Simulation summary

Ba4ZnIn [P4/mmm] by r²SCAN+rVV10 → ε2^inter(3 eV) 5.1, ε2^inter(5 eV) 2.8
β-TaON [P21/c], Ni on Ta's site by hybrid DFT (HSE06) (remark: further charges may be stable) → luminescence band width at room temperature for capture of a hole by the defect with charge -3 0.49 eV
RbSn30MoSe32 [P1] by r²SCAN+rVV10 → formation energy per atom -0.48 eV atom⁻¹
triclinic WO3 [P-1] by DFT (r2SCAN) → C24 15.4 GPa, C25 22.2 GPa, C26 18.1 GPa, C34 9.9 GPa, C35 15.2 GPa, C36 28.4 GPa
Ni4CuSb [C2/m] by DFT (r2SCAN) → CIELAB lightness L* 78, CIELAB a* 2, colour coordinate b* 3, colour coordinate C* (CIELAB) 3
CaAu2Al [Pnma] by DFT (r2SCAN) → spectral width of the hyperbolic regime 0.00 eV, mean interband ε″ (800–2500 nm) 41
TaPt3 [P63/mmc], spin polarization neglected by DFT (r2SCAN) → ρ_calc 20.39 g cm⁻³, cohesive energy (E_coh) 6.99 eV atom⁻¹, DOS at EF 0.45 per eV per atom
Cd4ZnSe5 (11-20) [R3m], 4.2 Å slab by DFT (r2SCAN) → surface ionisation energy 6.02 eV
sodium gallate [R-3m] by DFT (r2SCAN) → vibrational contribution to the free energy at 50 K 63 meV/atom, vibrational contribution to the free energy at 100 K 62 meV/atom, vibrational contribution to the free energy at 200 K 55 meV/atom, vibrational contribution to the free energy at 298 K 40 meV/atom, vibrational contribution to the free energy at 600 K -42 meV/atom, vibrational contribution to the free energy at 1000 K -208 meV/atom
Cs3CoI5 [Pnma] by r²SCAN+U+rVV10 → conduction-band density-of-states effective mass 13 m_e, CB effective density of states at room temperature 1.1e+21 cm⁻³, gap to the next-higher conduction band in the same spin channel 0.00 eV, effective hole mass 4.6 m_e, hole density-of-states effective mass 3.9 m_e, effective DOS Nv (T = 300 K) 2e+20 cm⁻³
zinc-blende indium arsenide [F-43m] by HSEsol → calculated minimum direct energy gap 0.42 eV, calculated band gap with SOC 0.29 eV, ρ_calc 5.70 g cm⁻³, E_hull (compound itself excluded from the hull) -267 meV/atom [experiment: band gap = 0.42 eV (zinc blende), band gap = 0.36 eV (sphalerite, at Γ), density = 5.66 g/cm³ (sphalerite)]
infinite-layer CaCuO2, -1.6% (110) biaxial strain by optB86b-vdW → calculated VBM–CBM gap 0.00 eV [experiment: unstrained CaCuO2 (P4/mmm): band gap = 1.5 eV]